{"compound": "CdZnS2", "space_group": "Pmn21", "method": "r2SCAN", "max. EO coefficient r_ij [pm/V]": 2.46, "largest product of the cubed refractive index and the Pockels coefficient [pm/V]": 31.3, "maximum electro-optic figure of merit n³r/ε (ε along the field) [pm/V]": 3.39}
{"compound": "tetragonal CaGa5La4", "space_group": "P4/mmm", "method": "r2SCAN", "bulk modulus K [GPa]": 52}
{"compound": "BeSeO4", "space_group": "P3121", "method": "a fit to the RPA's screening (on r²SCAN's bands)", "range-separation parameter μ [Å⁻¹]": 1.41}
{"compound": "W", "space_group": "Fd-3m", "system": "+2.25% biaxial strain in the (001) plane", "method": "r2SCAN", "calculated energy gap [eV]": 0.00, "experiment": "unstrained W (phase not stated): band gap = 0 eV (a metal, no gap)"}
{"compound": "cubic KRbSe", "space_group": "F-43m", "method": "r2SCAN", "crystal density [g/cm^3]": 2.76, "energy relative to competing phases [meV atom⁻¹]": 20, "cohesive energy E_c [eV per atom]": 2.65}
{"compound": "rhombohedral Na3Pu3S8Sn", "space_group": "R-3m", "method": "r2SCAN", "shortest Sn–S bond length [angstrom]": 2.61, "shortest Pu–S bond length [angstrom]": 2.79, "shortest Na–S bond length [angstrom]": 2.92}
{"compound": "TeO2(100) [P41212] contacted by Cr2AlC(0001) [P63/mmc]", "method": "r²SCAN+rVV10 with HSE06 band edges", "remark": "this method failed a lab check: a barrier's change between two metals on one substrate", "Φ_Bn [eV]": 2.12, "Φ_Bp [eV]": 2.00}
{"compound": "orthorhombic Ag3NbS2Te2", "space_group": "Cmm2", "method": "r²SCAN+rVV10", "stiffness matrix element C44 [GPa]": 7.5, "stiffness matrix element C55 [GPa]": 6.1, "stiffness matrix element C66 [GPa]": 19.6}
{"compound": "tetragonal BaMnO5Sr2", "space_group": "I4/mcm", "method": "r²SCAN+U", "stiffness matrix element C11 [GPa]": 153, "stiffness matrix element C12 [GPa]": 44.7, "stiffness matrix element C13 [GPa]": 61.1, "stiffness matrix element C33 [GPa]": 170, "stiffness matrix element C44 [GPa]": 57.4, "stiffness matrix element C66 [GPa]": 45.2}
{"compound": "trigonal HfSe3TeZr", "space_group": "P3m1", "method": "vdW-DF3-opt2", "formation energy per atom [eV per atom]": -1.24}
{"compound": "triclinic Li2NiO8W2", "space_group": "P-1", "method": "r²SCAN+U", "largest local spin moment inside an integration sphere [Bohr magnetons]": 1.71, "experiment": "ordered moment = 1.8 μB (for Ni, at 1.5 K, by neutron diffraction, on a powder)"}
{"compound": "rhombohedral Cl6SrZr", "space_group": "R-3", "method": "r²SCAN+rVV10", "average Sr Bader charge [e]": 1.66, "average Zr Bader charge [e]": 2.47, "average Cl Bader charge [e]": -0.69}
{"compound": "Ti2Ga3Al", "space_group": "I-4m2", "system": "spin-orbit: if heavy", "method": "r²SCAN with the coupling to phonons", "Sommerfeld coefficient γ (r2SCAN, SOC-corrected where applicable) [mJ/(mol K²)]": 4.43}
{"compound": "tetragonal Ir2Mg6Zn", "space_group": "P42/mnm", "method": "r2SCAN", "calculated E_g^SOC [eV]": 0.00}
{"compound": "orthorhombic KO5PuRb2", "space_group": "Immm", "method": "r²SCAN+U", "electric field gradient V_zz at Rb [×10²¹ V/m²]": -8.22, "quadrupole asymmetry parameter for rubidium": 0.01, "unsigned quadrupole coupling constant (QCC) of Rb [MHz]": 26.5, "highest Rb NQR frequency [MHz]": 13.3, "electric field gradient V_zz at K [×10²¹ V/m²]": 3.00, "quadrupole asymmetry parameter for potassium": 0.06}
{"compound": "orthorhombic AuNb6Ta", "space_group": "Amm2", "method": "LDA", "D(E) averaged from about 0.2 eV below to about 0.2 eV above E_F [states/eV per atom]": 0.847}
{"compound": "trigonal AgCr2Cs3O8", "space_group": "P-3m1", "method": "r2SCAN", "hole eff. mass (ab plane) [mₑ]": 11}
{"compound": "monoclinic O5PTc", "space_group": "C2/c", "method": "r2SCAN", "largest local spin moment inside an integration sphere [Bohr magnetons]": 0.55, "E(best non-AM order) − E(best AM order) [meV per magnetic atom]": -8.9}
{"compound": "VOF3", "space_group": "Pc", "system": "at 300 K", "method": "r²SCAN+rVV10", "median group velocity v_g of the heat carriers in the most thermally resistive direction [km s⁻¹]": 1.6, "median lifetime of heat-carrying phonons along the direction of lowest thermal conductivity [ps]": 2.7}
{"compound": "NaPrO2", "space_group": "I41/amd", "method": "r2SCAN", "average Bader volume per Na atom [Å3]": 9.0, "average Bader volume per Pr atom [Å3]": 17.9, "average Bader volume per O atom [Å3]": 18.4}
{"compound": "monoclinic Ba3O4Y", "space_group": "C2/m", "method": "r2SCAN", "shear modulus μ [GPa]": 48, "tensile modulus [GPa]": 120}
{"compound": "tetragonal As4Cl2Cu4La5O4", "space_group": "I4/mmm", "method": "r2SCAN", "C_abs/V of a small sphere in water (400–700 nm) [μm²/μm³]": 15, "C_abs/V of a small sphere in water (700–1350 nm) [μm²/μm³]": 5.8}
{"compound": "SrSnSiO5", "space_group": "C2/c", "system": "(130) surface, ending in 2 O over O, from the bulk band edges", "method": "HSE06", "E_vac − E_CBM [eV]": 2.80}
{"compound": "hexagonal CaCu3Si2", "space_group": "P63/mmc", "method": "BEEF-vdW", "D(E) averaged from about 0.4 eV below to about 0.4 eV above E_F [states/eV per atom]": 0.345}
{"compound": "monoclinic DyO4Ta", "space_group": "P2/c", "method": "HSE06", "remark": "4f levels left out", "calculated minimum direct band gap [eV]": 6.12, "calculated E_g^SOC [eV]": 5.63, "calculated min. direct gap (incl. SOC) [eV]": 6.07}
{"compound": "hexagonal AlCe3CrS7", "space_group": "P63", "method": "r2SCAN", "average Bader volume per Ce atom [Å3]": 20.2, "average Bader volume per Al atom [Å3]": 4.9, "average Bader volume per Cr atom [Å3]": 10.6, "average Bader volume per S atom [Å3]": 27.7}
{"compound": "hexagonal Ba5Ga5Sn", "space_group": "P-6m2", "system": "(0001) facet, outermost layer a half-occupied layer of Ba, subsurface BaGa", "method": "r2SCAN", "vacuum work function [eV]": 2.25}
{"compound": "S50Te25Ge20Sb5 glass", "method": "r2SCAN", "remark": "a learned potential made the glass", "static dielectric constant ε_0": 12.7}
{"compound": "monoclinic AsO5V", "space_group": "Cc", "system": "(010) facet", "method": "r2SCAN", "VBM depth below vacuum [eV]": 6.99}
{"compound": "tetragonal Hg2MgTe4Zn", "space_group": "P-4m2", "method": "r²SCAN+rVV10+SOC", "calculated direct band gap [eV]": 0.551}
{"compound": "monoclinic As2Sc4SeTe", "space_group": "P2/m", "method": "r2SCAN", "electric field gradient V_zz at Te [×10²¹ V/m²]": 1.90, "quadrupole asymmetry parameter for tellurium": 0.53, "electric field gradient V_zz at Se [×10²¹ V/m²]": 1.84, "quadrupole asymmetry parameter for selenium": 0.63}
{"compound": "Pb3Zn2Te5", "space_group": "I-4m2", "method": "AK13", "hole effective mass m_h* harmonically averaged over directions [mₑ]": 0.714}